1. trigonal Zr₂Os [#164]: r2SCAN E_f -0.31 eV atom⁻¹
2. cubic Li₅Mn₃Sb₄ [#215], double counting: fixed, kelvin: 600: PBEsol+DMFT at 600 K with a fixed double counting, paramagnetic band gap of the paramagnetic state from DMFT 0.0 eV, largest PM-state long-lived site magnetic moment along one axis calculated with DMFT 4.1 μB, largest DMFT instantaneous on-site magnetic moment (z component) 4.16 μB
3. orthorhombic MoI₂F₆ [#69]: r2SCAN, for the best-conducting or the mean polarisation lowest plasmon energy for the most conductive or the average polarisation 3.63 eV
4. tetragonal Li₃BiS₄ [#121]: r2SCANh magnetization M 0.00 μ_B/atom
5. trigonal magnesium germanium nitride [#156]: SCAN average volume per atom 11.9 Å³/atom
6. HgIn2S2 [P-6m2]: r2SCAN+rVV10 mass per unit volume 5.84 g/cc, cohesive energy of the solid 2.94 eV atom⁻¹
7. tetragonal ordered Ga₀.₂₅Al₀.₇₅N [#115]: PBEsol (remark: doubtful) mh* (harmonic average over directions) 0.611 m0
8. hexagonal KZr₂Te₃ [#187]: r2SCAN E_f -1.06 eV atom⁻¹
9. Cs2NaTaTe4 [C2]: G0W0 from r2SCAN, before the exciton calculated Eg (G0W0, no excitonic correction) 2.80 eV
10. cubic Sc₃In [#221]: PBEsol mass per unit volume 4.665 g/cc, average distance from each atom to its closest neighbor 3.156 Å, a-axis lattice constant 4.463 Å, average nearest-neighbor distance at the 12-coordinate Sc site 3.156 Å [expt.: a = 4.46 Å; Sc3In (hexagonal, P63/mmc): density 4.38 g/cm³]
11. monoclinic KHg₂ScO₄ [#12]: r2SCAN average volume per atom 17.6 Å³/atom
12. rhombohedral lutetium oxychloride [#166]: G0W0 with spin-orbit coupling calculated band gap Eg 6.95 eV